Compound & Space group & Case & Theory & Volume [Å^3/atom] & measured \\
\hline
SrPt$_{2}$Ga$_{2}$ & I4/mmm, #139 & - & r²SCAN & 20.1 & - \\
LiRuZnSb & F-43m & - & r2SCAN+rVV10 & 15.2 & - \\
Na$_{23}$Tb$_{3}$Mn$_{10}$O$_{36}$ & P1, #1 & - & r2SCAN+U & 10.9 & - \\
ScAuGe & P6$_{3}$mc, #186 & (0001) in-plane biaxial strain of +0.5% & GGA-PBEsol & 18.3 & unstrained ScAuGe (P63mc): volume = 18.34 Å³/atom (diffraction) \\
B2 MgY & Pm-3m & - & GGA-PBEsol & 26.5 & volume = 27.20 Å³/atom (diffraction) \\
Ti3Mo3Sn2B & P-62m & - & r²SCAN & 16.3 & - \\
TaVWC$_{2}$ & R3m, #160 & - & GGA-PBE & 11.6 & - \\
CsAuAs & Cmce, #64 & - & r²SCAN & 33.5 & - \\
Rb$_{4}$V$_{2}$O$_{7}$ & P$\bar{3}$m1, #164 & - & r²SCAN & 19.6 & - \\
Ta$_{14}$Re$_{2}$PdSe$_{2}$ & I4/mmm, #139 & - & r2SCAN+rVV10 & 17.6 & - \\
YUPb$_{6}$ & P4/mmm, #123 & - & r²SCAN & 28.8 & - \\
MgZn2O3 & P3m1 & +1.5% uniaxial strain along [0001] & PBE+U & 11.6 & - \\
Li2AlB & F-43m & - & r²SCAN & 10.7 & - \\
KRh2As2 & I4/mmm & - & r²SCAN & 21.4 & - \\
HfSiC$_{2}$ & P3m1, #156 & (0001) in-plane biaxial strain of -1.6% & GGA-PBEsol & 12.8 & - \\
AgAu2 & Immm & - & PET-OMAD-S (machine-learned potential) & 16.8 & - \\